First-principles data

formula  symmetry  system  functional  remark  heat of formation [eV per atom]  experiment
calcium tin telluride (CaSn₃Te₄)  I4/mmm, no. 139  -  r2SCAN+rVV10  -  -0.7  -
cerium vanadium chloride (CeVCl₆)  C2/m, no. 12  -  r2SCAN+U+rVV10  -  -2.0  -
Ba-Ag-Ga compound BaAg₂Ga₃  P6/mmm, no. 191  -  SevenNet-l3i5 (machine-learned potential)  -  -0.3  -
tantalum molybdenum oxide (TaMoO₄)  Cmmm, no. 65  -  r2SCAN+U  -  -2.7  -
Ta  Im-3m  no spin  r²SCAN  -  0.0  -
uranium tantalum carbide (UTaC₂)  R3̄m, no. 166  -  r²SCAN  -  -0.6  -
La₂Rh₄Ge₃As  P4̄m2, no. 115  -  r²SCAN  -  -1.0  -
AgIn₀.₃₆₇Al₀.₆₃₃O₂  R3̄m, no. 166  randomly mixed alloy  r²SCAN  -  -1.8  -
Sc3Ti2TaN6  C2/m  -  r²SCAN  -  -2.0  -
SrCu2GeSi  I4mm  -  r²SCAN  -  -0.4  -
M-type yttrium tantalate  -  -  SevenNet-l3i5 (machine-learned potential)  -  -3.3  formation enthalpy = -2067 kJ/mol (powder, 298 K, oxide melt solution calorimetry)
molybdenum ruthenium germanide (MoRu₄Ge₃)  I4/mmm, no. 139  -  GGA-PBEsol  -  -0.1  -
Mg-Zn-In-Al compound MgZnInAl₂  I4mm, no. 107  -  r²SCAN  -  0.0  -
LaNaSeTe  R3̄m, no. 166  -  GGA-PBEsol  -  -1.5  -
LaAuPdIn  R3m  -  HSE  doubtful: it includes the strain energy of another functional's geometry  -0.8  -
CuRuO3F  P-1  -  r2SCAN+U  -  -1.2  -